DFT results

Formula; Space group; Case; Method; Remark; Result; lab value
Mg₂AuCu₃; R3̄m, no. 166; neutral Mg-on-Au antisite, -0.75% biaxial strain in the (0001) plane (cubic {111}), 24-atom supercell, referenced to the pure elements; DFT-PBE; -; ΔEf 1.0 eV; -
Cs₃AuTe₂; C2/c, no. 15; -; r2SCAN+rVV10; -; calculated smallest direct band-gap energy Eg,dir 2.52 eV; -
VAlNAs; P3m1, no. 156; -; MACE-MPA-0 (machine-learned potential); doubtful: it relaxed to a cell whose proportions differ from the given one's by over 8%; lowest Γ-point phonon frequency excluding acoustic modes (imaginary reported as negative) 90.61 cm^-1; -
FeF4; Fdd2; -; r2SCAN+U; -; calculated smallest direct band-gap energy Eg,dir 1.93 eV; -
BaInGeH; P3m1, no. 156; -; DFT-HSE06; -; calculated electronic band gap 0.8 eV; -
LuPt₂In; C2/m, no. 12; -; DFT-r2SCAN; -; "density ρ 15.19 g/cm³; decomposition energy (negative if stable) 43 meV atom⁻¹; cohesive energy 5.54 eV/atom; density of states at the Fermi energy 0.42 per eV per atom"; -
Mo₂Au₆AlC; Pmm2, no. 25; -; DFT-r2SCAN; -; "density ρ 14.87 g/cm³; decomposition energy (negative if stable) 108 meV atom⁻¹; cohesive energy 4.34 eV/atom; density of states at the Fermi energy 0.40 per eV per atom"; -
Mn₂NCl; P3m1, no. 156; -; DFT-PBE; -; mean atomic volume 13 Å^3/atom; -
Fe2P-type dimanganese phosphide; -; -; DFT-r2SCAN; -; "density ρ 6.27 g/cm³; decomposition energy (negative if stable) 13 meV atom⁻¹; cohesive energy 3.82 eV/atom; density of states at the Fermi energy 0.48 per eV per atom"; density = 6.32 g/cm³ (Fe2P type)
BaPd₂Ge₂; I4/mmm, no. 139; -; DFT-PBE; -; "density ρ 7.32 g/cm³; decomposition energy (negative if stable) 10 meV atom⁻¹; cohesive energy 4.02 eV/atom; density of states at the Fermi energy 0.64 per eV per atom"; -
Mn₂As₂O₅; C2, no. 5; double counting: following, kelvin: 600; PBEsol+DMFT at 600 K; -; "magnetic-ion contribution to the states at the poorer edge of the DMFT gap (0 if there is no gap or a wide band sets it) 8 %; DMFT lasting moment m averaged over the Mn sites 4.8 Bohr magnetons"; -
SmSI; R3̄m, no. 166; -; r2SCAN, averaged at 300 K; -; average hole effective mass 0.89 m_e; -
HfO2; Pca21; +0.8% uniaxial strain along [010]; DFT-PBEsol; -; total (electronic + ionic) dielectric constant 22; HfO2 (orthorhombic ferroelectric, Pca21): static permittivity = 30 (approximate value, polycrystalline film)
Mg₂AuAgCd₂; P6̄m2, no. 187; -; DFT-PBE; -; mean atomic volume 20 Å^3/atom; -
Zr₂TiSe₂S₄; P3̄m1, no. 164; -; r2SCAN+D4; -; "density ρ 4.15 g/cm³; decomposition energy (negative if stable) 7 meV atom⁻¹"; -
TaSe2; P63/mmc; sheet, 3 layers; PBE+D3(BJ); -; cleavage energy Ecl 0.6 J/m2; -
ordered CaMg₀.₅Cd₀.₅; P4/mmm, no. 123; -; DFT-r2SCAN; -; "density ρ 3.07 g/cm³; decomposition energy (negative if stable) 22 meV atom⁻¹; cohesive energy 1.96 eV/atom; density of states at the Fermi energy 0.67 per eV per atom"; -
B1 silver chloride; -; -; r2SCAN+rVV10; -; mean atomic volume 21 Å^3/atom; volume = 21.33 Å³/atom (diffraction)
ReMn₂Os₅; Amm2, no. 38; -; DFT-r2SCAN; -; E_form 0.0 eV/atom; -
Na₂TiGeO₅; P4/nmm, no. 129; -; DFT-r2SCAN; -; "shear modulus 48.4 GPa; Young's modulus E 124 GPa"; -
RbNaZnTe₂; C2/c, no. 15; -; r2SCAN+rVV10; -; mean atomic volume 35 Å^3/atom; -
Cs₂MnAuCl₆; I4/mmm, no. 139; -; r2SCAN+U; -; "highest magnetic moment on any atom 3.96 Bohr magnetons; magnetisation μ0M 0.16 T; energy advantage of parallel spin alignment over the best alternative arrangement 8 meV per magnetic atom"; -
Nb₂SnB; P6₃/mmc, no. 194; -; PET-OMAD, Reuss's bound at 300 K (on a structure that the potential relaxed and DFT didn't); -; Reuss bulk modulus at 300 K from a machine-learning interatomic potential 138 GPa; -
monoclinic Ga2S3; Cc; -; DFT-r2SCAN; -; net magnetic moment μ 0.0 μ_B/atom; -
Li2CaCu3; P6/mmm; -; DFT-r2SCAN; -; mean atomic volume 16 Å^3/atom; -
NaAuO₂ (sodium aurate); C2/m, no. 12; -; DFT-HSE06; -; total (electronic + ionic) dielectric constant 8; -
Fe₅Sn; F4̄3m, no. 216; -; DFT-r2SCAN; -; E_form 0.1 eV/atom; -
K₂CaGe₂Te₂O₁₂; P3̄, no. 147; -; HSE06+D3; -; E_form -1.7 eV/atom; -
pyrite-type iridium oxide; -; -; DFT-PBE; -; "shear modulus 142 GPa; Young's modulus E 366 GPa"; -
NaNCO; R3m, no. 160; -1% (0001) biaxial strain; DFT-PBEsol; -; mean atomic volume 14 Å^3/atom; unstrained NaNCO (R3m): volume = 13.93 Å³/atom (diffraction)
AlBNP; P3m1, no. 156; +1% [112̄0] uniaxial strain; rSCAN; -; directional harmonic mean hole mass ⟨1/mh*⟩⁻¹ 0.374 m_e; -
Gd₄BiO₄Br; P4₂/mmc, no. 131; -; DFT-r2SCAN; -; "density ρ 8.17 g/cm³; decomposition energy (negative if stable) -2 meV atom⁻¹; cohesive energy 6.14 eV/atom"; -